ZnS (P3m1), +0.8% biaxial strain in the (0001) plane by DFT-PBEsol -> atomic volume 19 Å³ per atom; vs observed: unstrained ZnS (8-layer polytype, P63mc): volume 19.71 Å³/atom (diffraction)
cubic Co3Al (Pm-3m) by DFT-r2SCAN -> L* value 77, colour parameter a* 7, colour coordinate b* -2, CIELAB chroma 8
MgAl2O4 spinel (Fd-3m), Al vacancy, in the growth that favours it most by r²SCAN with HSE06 band edges -> energy of defect formation with the Fermi level at the gap centre 3.07 eV
Ta2IrGe2 (P4/mbm) by MACE-MPA-0 (machine-learned potential) -> atomic volume 16 Å³ per atom
Tl4CeY3Se8 (R-3m) by r²SCAN+rVV10 -> average QTAIM charge of Tl 0.57 e, average QTAIM charge of Ce 1.78 e, average QTAIM charge of Y 1.95 e, average QTAIM charge of Se -1.24 e
tetragonal SnSe (I4/mmm) by DFT-r2SCAN -> atomic volume 29 Å³ per atom; vs observed: SnSe (Fm-3m): volume 27.27 Å³/atom (diffraction)
trigonal BaMg2N2 (P-3m1) by BEEF-vdW -> lowest ω_opt(Γ) (< 0 if imaginary) 81.46 cm^-1
PbBi2S4(001) grown on tetragonal barium titanate (100) by r²SCAN+rVV10 -> work of separation W_sep 1.10 J m-2, shortest nearest-neighbor distance across the interface 2.53 Å
orthorhombic RbMoO3(IO3) (Pna21), substitutional praseodymium impurity at the rubidium site (PrRb) by r²SCAN with HSE06 band edges (remark: further charges may be stable; 4f levels left out) -> trap level Et − Ev (2+/+) 2.85 eV, trap depth Ec − Et (2+/+) 0.90 eV
hexagonal Zr5Pb3As (P63/mcm), neutral antisite lead on the zirconium sublattice (PbZr) (7-fold site), calculated in a cell of 36 atoms by DFT (LDA) -> density of states within about 0.4 eV of the Fermi energy 0.550 states/eV per atom
monoclinic Sn6TeSe5 (C2/m) by r²SCAN+rVV10 -> elastic modulus c46 26.1 GPa
InGa2AlP4 (C2/m), on the lattice of InGa2AlAs4 by MACE-MPA-0 (machine-learned potential) -> lowest ω_opt(Γ) (< 0 if imaginary) -109.7 cm^-1
orthorhombic La3Ni4Sn4 (Immm) by DFT-r2SCAN -> Re εr at 633 nm wavelength 1.1, imaginary permittivity ε″ at 633 nm 11
orthorhombic Au3Sb2 (Ibam), substitutional phosphorus impurity at the antimony site (PSb), 12.5% P doping by vdW-DF-cx -> density of states within about 0.4 eV of the Fermi energy 0.410 states/eV per atom
α-Zn3V2O8 by DD-r²SCANH -> computed energy band gap 5.2 eV; vs observed: band gap 2.96 eV (powder, UV-vis absorption edge with integrating sphere)
trigonal ZrSn2S2Se4 (P3m1) by rVV10 -> electron effective mass m* 0.47 m₀
Sc5Se4 (I4/m), Br substituting for Se, 1 in 12 by DFT-HSE06 -> energy of substitution 1.7 eV
MgHfZr2 (R-3m) by DFT-r2SCAN -> Hf quadrupolar coupling magnitude 1109 MHz, max. NQR freq. (Hf) 238 MHz, zirconium electric field gradient (Vzz) 2.25 ×10²¹ V/m², quadrupole asymmetry parameter for zirconium 0.00, Zr quadrupolar coupling magnitude 9.56 MHz, max. NQR freq. (Zr) 2.87 MHz
(010)-oriented orthorhombic CoGeTe surface (Pbca), Ge termination above Co, from the bulk band edges by DFT-r2SCAN -> surface ionization energy 5.0 eV
monoclinic Ag2CoF6 (P21/c) by DFT-HSE06 -> computed energy band gap 0.8 eV
Ca2FeAl2Si3O12(OH) (P21/m) by r²SCAN+U -> maximum local spin magnetic moment μ_spin within a sphere 3.94 μ_B
monoclinic CoCu2Al8 (C2/m) by DFT-r2SCAN -> atomic volume 15 Å³ per atom
rhombohedral Ca4InSn2 (R-3m) by DFT-r2SCAN -> elastic modulus c11 65.7 GPa, elastic modulus c12 24.1 GPa, elastic modulus c13 16.4 GPa, elastic modulus c33 66.0 GPa, elastic modulus c44 21.3 GPa, elastic modulus c14 -3.6 GPa
orthorhombic Ca2Ta2O7 (Imma) by DFT-r2SCAN -> E_form -3.3 eV atom⁻¹
rhombohedral Li2TiV3O8 (R-3m) by r²SCAN+U -> imaginary part of the interband dielectric function at 0.5 eV 6.6, imaginary part of the interband dielectric function at 0.75 eV 5.1, imaginary part of the interband dielectric function at 1 eV 1.5, imaginary part of the interband dielectric function at 1.25 eV 4.1, imaginary part of the interband dielectric function at 1.5 eV 3.1, imaginary part of the interband dielectric function at 2 eV 0.44
GdHPo (P-6m2) by DFT-r2SCAN -> splitting between the top valence band and the next same-spin band 0.00 eV
monoclinic Ca3SiO4Cl2 (P21/c) by DFT-HSE06 -> computed energy band gap 6.3 eV
trigonal Ba5Ta4O15 (P-3m1) by r²SCAN0 -> computed smallest direct gap 5.75 eV
hexagonal Hf2Si (P-62m) by DFT-r2SCAN -> E_form -0.7 eV atom⁻¹; vs observed: Hf2Si (I4/mcm): formation enthalpy -190 kJ/mol (298 K)
L21 NbNi2Sn, neutral niobium monovacancy (VNb), supercell size: 32 atoms, reference: pure elements by OFR2 (remark: doubtful: it includes the strain energy of another functional's geometry) -> formation energy 0.3 eV
orthorhombic Mn3CuPtNi7 (Pmmm) by DFT-HSE06 (remark: doubtful) -> E_form -0.3 eV atom⁻¹
tetragonal Ca2P (I41/amd) by DFT-r2SCAN -> density 1.814 g/cm^3, average distance from each atom to its closest neighbor 2.837 Å, cell length a 5.656 Å, unit-cell edge length c 12.72 Å, mean distance between the calcium site and the 3 closest atoms 2.845 Å